Li4NpO5 (I4/m): calculated and measured properties

Lattice constant a: lab: 6.698 Å (298 K, powder X-ray diffraction); 6.7 Å (298 K, powder neutron diffraction) | calculated: PBEsol 6.648 Å
Lattice constant c: lab: 4.42 Å (298 K, powder neutron diffraction); 4.415 Å (298 K, powder X-ray diffraction) | calculated: PBEsol 4.391 Å